Calculated properties

Within r2SCAN, GdI<sub>3</sub>O<sub>9</sub> (space group P2<sub>1</sub>/c) is found to have an O 2p orbital occupancy per atom of 4.9 and an O 2p-band center vs. VBM (occupied states) of -2.12 eV.

Cu<sub>3</sub>Ir<sub>4</sub> (space group R3) was studied in SevenNet-0 (machine-learned potential), where its frequency of the lowest Γ-point optical mode (negative values denote imaginary frequencies) equals 86.02 cm^-1.

Within r2SCAN, Cu<sub>9</sub>Zr<sub>2</sub>Y (space group R-3m) is found to have a net magnetic moment μ of 0.00 μ_B/atom.

NiPt (space group Cmm2) was studied in r2SCAN, where its μ<sub>0M</sub> equals 0.51 T and its degree of spin polarisation at the Fermi energy equals -58 %. Experiment gives Ni0.5Pt0.5 (alloy, Fm-3m) a saturation moment per atom of 0.22 μB (average moment per atom).

Within r2SCAN shifted to the HSE06 gap, ZnBi<sub>4</sub>O<sub>9</sub> (space group P2/c) is found to have a 589 nm refractive index along an indicatrix axis inclined at 8° to a of 2.53, a n<sub>b</sub>(589 nm) of 2.65 and a refractive index (589 nm, nearly ⊥ ab plane) of 2.70.

Within r2SCAN+rVV10, KAs<sub>4</sub>O<sub>6</sub>At (space group P6/mmm) is found to have an E<sub>f</sub> of -1.38 eV atom⁻¹.

Within r2SCAN+rVV10, Pnma YScO3(100) on Pnma GeSe(001) is found to have a work per unit area to separate the interface into two free surfaces of 0.85 J/m^2, a shortest film–substrate distance of 1.88 angstrom and an interface dipole barrier of -0.22 eV.

the hexagonal AlN(10-10)/orthorhombic Ge<sub>2</sub>ON<sub>2</sub>(010) interface, lattice match 2 was studied in r2SCAN+rVV10, where its work per unit area to separate the interface into two free surfaces equals 3.84 J/m^2, its shortest film–substrate distance equals 1.84 angstrom and its interface dipole barrier equals -0.841 eV.

GaPdRuZr (space group I-4m2) was studied in PET-OMat-S (machine-learned potential) (remark: without LO-TO splitting), where its highest phonon wavenumber at q = 0 (without LO–TO splitting) equals 213 cm^-1.

MnCaF<sub>6</sub> (space group R-3) was studied in r2SCAN, where its bulk modulus B<sub>0</sub> equals 15 GPa.

Be<sub>2</sub>Ti (space group Fd-3m) was studied in r2SCAN, where its d ln M/d ln V equals 0.37 and its bulk modulus under hydrostatic loading equals 128 GPa.

Within PBEsol, Pd<sub>6</sub>Ti<sub>2</sub>ZrMg<sub>3</sub> (space group Immm) (remark: without LO-TO splitting) is found to have a highest phonon wavenumber at q = 0 (without LO–TO splitting) of 299 cm^-1.

RhThSiH (space group P4/nmm) was studied in r2SCAN, where its Si 3p orbital occupancy per atom equals 2.7, its silicon 3p band centre (filled states only, Fermi level at zero) equals -3.53 eV, its H 1s orbital occupancy per atom equals 1.1 and its hydrogen 1s band centre (filled states only, Fermi level at zero) equals -5.11 eV.

Within HSE06, NiZrO3 (space group R-3) is found to have an E<sub>f</sub> of -2.69 eV atom⁻¹.

Within PET-OMAD-S (machine-learned potential), MgTi2C (space group R-3m) is found to have a frequency of the lowest Γ-point optical mode (negative values denote imaginary frequencies) of 129.6 cm^-1.

O vacancy in LuBiO3 (space group C2/c) (site 8f at 0.15 0.04 0.83) was studied in r2SCAN with HSE06 band edges (remark: further charges may be stable), where its FWHM at 300 K of the luminescence from hole capture by a centre of charge 0 equals 0.57 eV.